Simulation summary

## ZrSe2(0001) (P-3m1)/Ag2SeO4(001) (Fddd) interface
r2SCAN+rVV10 with HSE06 band edges results
valence band lineup (ZrSe2 measured from Ag2SeO4): 0.59 eV
conduction band lineup (ZrSe2 measured from Ag2SeO4): -0.60 eV

## beta-Si3N4 (P63/m), Zn on Si's site, in the growth that favours it most
r2SCAN with HSE06 band edges results
remark: further charges may be stable
ΔH_f (E_F = E_VBM + E_g/2): 1.90 eV

## F-43m CuI(110) on I-42d CdSnAs2(110)
r2SCAN+rVV10 results
remark: not checked against measurements
valence band lineup (CuI measured from CdSnAs2): 0.35 eV
conduction band lineup (CuI measured from CdSnAs2): 1.88 eV

## trigonal As1 Ge1 P1 Si1 (P3m1)
r2SCAN+rVV10 results
formation energy per atom: -0.06 eV per atom

## MgGeP2(110) (I-42d)/ZnSiAs2(110) (I-42d) interface, coincidence cell 2
r2SCAN+rVV10 results
remark: this method missed its lab check
valence band lineup (MgGeP2 measured from ZnSiAs2): -0.58 eV
conduction band lineup (MgGeP2 measured from ZnSiAs2): -0.22 eV

## tetragonal Al2 Pt5 Y1 (I4/mmm)
r²SCAN results
density of states at the Fermi energy: 0.20 per eV per atom

## tetragonal Ge1 Mo2 V1 (P42/mmc)
r²SCAN results
theoretical band gap: 0.00 eV

## wurtzite-derived Mg2PN3
r²SCAN results
total magnetic moment per atom: 0.00 μB per atom

## tetragonal Au2 Sb1 Tb5 (I4/mcm)
r²SCAN results
number of electrons per f.u. not assigned to any atom: 0.10

## orthorhombic barium indium oxide, at a temperature of 600 K
r²SCAN results
phononic part of the thermal conductivity: 1.6 W m⁻¹ K⁻¹
κ_lat without phonon-isotope scattering: 1.6 W m⁻¹ K⁻¹
lattice thermal conductivity κ_L for 100 nm grains: 1.3 W m⁻¹ K⁻¹
phononic thermal diffusivity: 0.67 mm²/s
isochoric heat capacity Cv: 2.33 MJ/(m³ K)
heat-capacity-weighted anharmonic phonon linewidth as a percentage of frequency: 7.5

## delafossite PdCoO2
r²SCAN results
near-Fermi-level density of states (DOS, window half-width ≈ 0.2 eV): 0.122 states/eV per atom
isotropically averaged Drude plasma energy: 3.776 eV
unscreened plasma energy in the basal plane: 4.621 eV
directionally averaged resistivity–mean free path product: 23.22 10⁻¹⁶ Ω m²
basal-plane resistivity scaling figure of merit (ρ_0λ): 15.51 10⁻¹⁶ Ω m²
expt.: plasma energy 4.13 eV (in the basal plane, at 295 K, from the optical conductivity, on a single crystal), plasma energy 4.09 eV (single crystal, in the basal plane, Drude fit to the optical conductivity)

## Fe5Si3 (P63/mcm), dilute Mo solute
r²SCAN results
remark: it replaces Fe; with a chemical potential of -0.16 eV for the replaced atom
enthalpy of solution from the pure element: -0.14 eV

## Ca5Mg2Al (Pbam)
r²SCAN results
plasma energy ħω_p: 2.75 eV
square root of the mean-square Fermi velocity: 3.54 ×10⁵ m/s
bulk resistivity × electron mean free path: 25.0 ×10⁻¹⁶ Ω m²
minimum unscreened plasma frequency: 2.55 eV
maximum plasma energy ħω_p: 2.86 eV
ρ × λ (best axis): 22.7 ×10⁻¹⁶ Ω m²

## orthorhombic B1 O2 Se1 Y1 (Cmc21), B vacancy (V_B)
r2SCAN with HSE06 band edges results
remark: further charges may be stable
photoluminescence linewidth at room temperature for recombination of a valence-band hole with the defect in charge state -3: 0.52 eV

## Rb3CrCl6 (R-3c)
r2SCAN+U+rVV10 results
total magnetic moment per atom: 0.30 μB per atom

## monoclinic gallia, N–vacancy defect pair (N_O–V_Ga)
HSE06 results
remark: N_O–v_Ga can rearrange into a lower defect
spin magnetic moment in the +4 charge state: 0 μB
spin magnetic moment in the +3 charge state: 1 μB
spin magnetic moment in the -3 charge state: 1 μB

## monoclinic Nb1 Se6 Ti2 (C2/m)
r2SCAN+rVV10 results
real part of the dielectric constant at a wavelength of 633 nm: 0.10
imaginary relative permittivity (2nk) at 633 nm: 5.8

## monoclinic Ge1 Si7 (Cm), biaxially strained by -2.4% in the (001) plane, cell otherwise fixed
GLLB-SC results
theoretical band gap: 0.67 eV

## Al2O3(01-12) (R-3c)/CuInS2(101) (I-42d) interface
r2SCAN+rVV10 with HSE06 band edges results
valence band lineup (Al2O3 measured from CuInS2): -3.21 eV
conduction band lineup (Al2O3 measured from CuInS2): 3.80 eV

## orthorhombic Br2 I1 K2 Na1 (Immm)
PET-OMat-S (machine-learned potential) results
V/N: 36.7 Å³/atom

## tetragonal Cs1 O6 W2 (I41/amd)
r2SCAN+U results
ρλ figure of merit along the worst transport axis: 993 ×10⁻¹⁶ Ω m²
current spin polarisation P: 100 %

## monoclinic Br5 Rh1 Y4 (C2/m)
r2SCAN+rVV10 results
rhodium electric field gradient (V_zz): -8.07 ×10²¹ V/m²
Rh-site field-gradient asymmetry parameter: 0.99

## cubic Al1 Co4 Cu1 Se8 (F-43m)
r²SCAN results
valence-band separation E_v1 − E_v2: 0.00 eV

## SrCaMnO4 (I4mm)
r2SCAN+U shifted to the HSE06 gap results
refractive index at 589 nm (E ⊥ c): 2.35
real part of the refractive index for E ∥ c at 589 nm: 2.32

## Mn3Ge (Pmmn)
r²SCAN results
imaginary dielectric function ε_2 (interband only) at 0.5 eV: 42
imaginary dielectric function ε_2 (interband only) at 0.75 eV: 31
imaginary dielectric function ε_2 (interband only) at 1 eV: 25
imaginary dielectric function ε_2 (interband only) at 1.25 eV: 25
imaginary dielectric function ε_2 (interband only) at 1.5 eV: 24
imaginary dielectric function ε_2 (interband only) at 2 eV: 19

## monoclinic Al2 Sr3 Zn4 (C2/m)
r²SCAN results
real part of the dielectric constant at a wavelength of 633 nm: -10
imaginary relative permittivity (2nk) at 633 nm: 18

## orthorhombic KBi(C2O4)2·5H2O (Fdd2)
r2SCAN+rVV10 results
conduction-band effective mass: 7.40 m_e

## hexagonal Al5 Ba1 Sr2 (P63/mmc)
r²SCAN results
plasma energy ħω_p: 2.86 eV
square root of the mean-square Fermi velocity: 4.63 ×10⁵ m/s
bulk resistivity × electron mean free path: 29.6 ×10⁻¹⁶ Ω m²
minimum unscreened plasma frequency: 2.48 eV
maximum plasma energy ħω_p: 3.04 eV
ρ × λ (best axis): 28.3 ×10⁻¹⁶ Ω m²

## monoclinic Al3 Au2 Y2 (C2/m)
r²SCAN results
imaginary dielectric function ε_2 (interband only) at 3 eV: 9.9
imaginary dielectric function ε_2 (interband only) at 5 eV: 7.6

## monoclinic As1 Rh1 Sb1 (P21/c)
HSE06+SOC results
300 K undoped thermopower along the axis of third-highest σ: 86 μV K⁻¹
600 K undoped thermopower along the axis of third-highest σ: -7 μV K⁻¹
900 K undoped thermopower along the axis of third-highest σ: -66 μV K⁻¹

## orthorhombic Pt3 Sc2 (Fdd2)
r²SCAN results
Fermi-level DOS projected onto Sc 3d orbitals (per eV per Sc atom): 0.41
Fermi-level DOS projected onto Pt 5d orbitals (per eV per Pt atom): 0.14

## trigonal Ba1 Ca2 Cd6 P6 (P-31m)
HSE06 results
theoretical band gap: 1.47 eV